First-principles data

| Crystal | Space group | observed | Theory | Cell volume per atom [Å³/atom] |
|---|---|---|---|---|
| VNbCS | R3m | - | DFT-PBEsol | 12.4 |
| VP2 | C2/m | - | DFT-r2SCAN | 13.6 |
| Zr6AgBi2 | P-62m | - | DFT-PBEsol | 22.4 |
| Laves phase KBi2 | - | - | PET-OMAD-S (machine-learned potential) | 35.1 |
| half-Heusler HfIrSb | F-43m | - | DFT-PBE | 21.2 |
| L12 TiRh3 | - | volume 13.96 Å³/atom (diffraction) | DFT-PBEsol | 13.7 |
| As2SeS2 | C2 | - | r2SCAN+rVV10 | 24.8 |
| CaCoO3 | P21/c | - | r2SCAN+U | 10.7 |
| GaB2P3 | P3m1 | - | PET-MAD-S 1.6 (machine-learned potential) | 14.3 |
| Li5I2Br3 | Cmc21 | - | r2SCAN+D4 | 27.6 |
| Cs2AuInF6 | Fm-3m | - | DFT-r2SCAN | 19.0 |
| NaAu(CO3)2 | Cmme | - | DFT-r2SCAN | 18.1 |